{"formula": "orthorhombic Si2N2O", "sg": "Cmc21, orthorhombic", "case": "pressurized to 4 GPa", "xc": "GGA-PBEsol", "min. optical phonon freq. at Γ (imag. as negative) [cm-1]": 195.5, "isotropically averaged linear thermal expansion coefficient (TEC) at 300 K [10⁻⁶/K]": 2.313, "Grüneisen constant γ at 300 K": 0.376, "isobaric heat capacity at 300 K [J/(mol K)]": 68.65, "entropy at 298.15 K [J/(mol K)]": 53.20, "observed": "Si2N2O (Cmc21) at ambient pressure: linear thermal expansion coefficient 2.86 10⁻⁶/K (polycrystal, 100% dense, 293 to 473 K, differential dilatometry); Si2N2O (sinoite, Cmc21) at ambient pressure: standard entropy 45.35 J/(mol K) (298.15 K)"}
{"formula": "AlB2-type YB2", "sg": "P6/mmm, hexagonal", "case": "pressurized to 4 GPa", "xc": "PET-OMAD-S (machine-learned potential)", "min. optical phonon freq. at Γ (imag. as negative) [cm-1]": 354.6, "isotropically averaged linear thermal expansion coefficient (TEC) at 300 K [10⁻⁶/K]": 4.758, "basal-plane linear expansion coefficient α_⊥ at 300 K [10⁻⁶/K]": 4.819, "linear expansion coefficient α_∥c at 300 K [10⁻⁶/K]": 4.634, "Grüneisen constant γ at 300 K": 0.944, "isobaric heat capacity at 300 K [J/(mol K)]": 53.40, "observed": "YB2 (P6/mmm) at ambient pressure: linear thermal expansion coefficient 8.5 10⁻⁶/K (along c, 300 to 900 K), linear thermal expansion coefficient 9.4 10⁻⁶/K (in the basal plane, 300 to 900 K)"}
{"formula": "geikielite (MgTiO3)", "sg": "R-3, rhombohedral", "case": "pressurized to 5 GPa", "xc": "PET-OMAD-S (machine-learned potential)", "min. optical phonon freq. at Γ (imag. as negative) [cm-1]": 221.4, "isotropically averaged linear thermal expansion coefficient (TEC) at 300 K [10⁻⁶/K]": 7.532, "Grüneisen constant γ at 300 K": 1.397, "isobaric heat capacity at 300 K [J/(mol K)]": 91.55, "entropy at 298.15 K [J/(mol K)]": 72.80, "observed": "MgTiO3 (R-3) at ambient pressure: linear thermal expansion coefficient 9.2 10⁻⁶/K (313 to 673 K, commercial dielectric ceramic grade), standard entropy 74.52 J/(mol K) (298 K); MgTiO3 (geikielite, R-3) at ambient pressure: heat capacity 91.9 J/(mol K) (298.15 K)"}
{"formula": "NiAs-type PtSn", "case": "pressurized to 2 GPa", "xc": "GGA-PBEsol", "min. optical phonon freq. at Γ (imag. as negative) [cm-1]": 80.22, "isotropically averaged linear thermal expansion coefficient (TEC) at 300 K [10⁻⁶/K]": 8.577, "basal-plane linear expansion coefficient α_⊥ at 300 K [10⁻⁶/K]": 9.336, "linear expansion coefficient α_∥c at 300 K [10⁻⁶/K]": 7.061, "Grüneisen constant γ at 300 K": 1.963, "isobaric heat capacity at 300 K [J/(mol K)]": 49.56, "observed": "PtSn (P63/mmc) at ambient pressure: heat capacity 50.2 J/(mol K) (298.15 K)"}
{"formula": "thortveitite-type Sc2Si2O7", "xc": "GGA-PBEsol", "min. optical phonon freq. at Γ (imag. as negative) [cm-1]": 140.3, "isotropically averaged linear thermal expansion coefficient (TEC) at 300 K [10⁻⁶/K]": 1.952, "Grüneisen constant γ at 300 K": 0.397, "isobaric heat capacity at 300 K [J/(mol K)]": 185.0, "entropy at 298.15 K [J/(mol K)]": 165.1, "observed": "linear thermal expansion coefficient 5.4 10⁻⁶/K (polycrystal, 295 to 1523 K, dilatometry up to 1250 °C)"}
{"formula": "rhombohedral KYTe2", "sg": "R-3m, rhombohedral", "xc": "PET-OMAD-S (machine-learned potential)", "min. optical phonon freq. at Γ (imag. as negative) [cm-1]": 91.54, "isotropically averaged linear thermal expansion coefficient (TEC) at 300 K [10⁻⁶/K]": 19.62, "Grüneisen constant γ at 300 K": 1.437, "isobaric heat capacity at 300 K [J/(mol K)]": 99.96, "entropy at 298.15 K [J/(mol K)]": 177.20}
{"formula": "α-KHF2", "xc": "PET-OMAD-S (machine-learned potential)", "min. optical phonon freq. at Γ (imag. as negative) [cm-1]": 85.14, "isotropically averaged linear thermal expansion coefficient (TEC) at 300 K [10⁻⁶/K]": 43.90, "basal-plane linear expansion coefficient α_⊥ at 300 K [10⁻⁶/K]": 43.68, "linear expansion coefficient α_∥c at 300 K [10⁻⁶/K]": 44.34, "Grüneisen constant γ at 300 K": 1.665, "isobaric heat capacity at 300 K [J/(mol K)]": 74.96, "observed": "heat capacity 76.94 J/(mol K)"}
{"formula": "orthorhombic PtCuAl", "sg": "Imm2, orthorhombic", "xc": "GGA-PBEsol", "min. optical phonon freq. at Γ (imag. as negative) [cm-1]": 123.7, "isotropically averaged linear thermal expansion coefficient (TEC) at 300 K [10⁻⁶/K]": 11.57, "Grüneisen constant γ at 300 K": 2.236, "isobaric heat capacity at 300 K [J/(mol K)]": 71.82, "entropy at 298.15 K [J/(mol K)]": 98.94}
{"formula": "cubic CaCl2", "sg": "Fm-3m, cubic", "xc": "LDA", "min. optical phonon freq. at Γ (imag. as negative) [cm-1]": 176.3, "isotropically averaged linear thermal expansion coefficient (TEC) at 300 K [10⁻⁶/K]": 22.00, "Grüneisen constant γ at 300 K": 1.957, "isobaric heat capacity at 300 K [J/(mol K)]": 73.56, "entropy at 298.15 K [J/(mol K)]": 100.80, "observed": "CaCl2 (Pnnm): linear thermal expansion coefficient 22.3 10⁻⁶/K (300 to 463 K), heat capacity 74.4 J/(mol K), standard entropy 108.4 J/(mol K) (298.15 K, evaluated compilation)"}
{"formula": "tetragonal SnGeO4", "sg": "I41/a, tetragonal", "xc": "PET-OMAD-S (machine-learned potential)", "min. optical phonon freq. at Γ (imag. as negative) [cm-1]": 113.6, "isotropically averaged linear thermal expansion coefficient (TEC) at 300 K [10⁻⁶/K]": 7.702, "Grüneisen constant γ at 300 K": 1.403, "isobaric heat capacity at 300 K [J/(mol K)]": 111.66, "entropy at 298.15 K [J/(mol K)]": 107.22}
{"formula": "KYO2", "sg": "R-3m", "xc": "GGA-PBEsol", "min. optical phonon freq. at Γ (imag. as negative) [cm-1]": 106.8, "isotropically averaged linear thermal expansion coefficient (TEC) at 300 K [10⁻⁶/K]": 12.60, "basal-plane linear expansion coefficient α_⊥ at 300 K [10⁻⁶/K]": 9.849, "linear expansion coefficient α_∥c at 300 K [10⁻⁶/K]": 18.10, "Grüneisen constant γ at 300 K": 1.440, "isobaric heat capacity at 300 K [J/(mol K)]": 87.44}
{"formula": "matlockite-type PbFBr", "xc": "PET-OMAD-S (machine-learned potential)", "min. optical phonon freq. at Γ (imag. as negative) [cm-1]": 42.18, "isotropically averaged linear thermal expansion coefficient (TEC) at 300 K [10⁻⁶/K]": 34.57, "Grüneisen constant γ at 300 K": 2.252, "isobaric heat capacity at 300 K [J/(mol K)]": 77.43, "entropy at 298.15 K [J/(mol K)]": 132.84}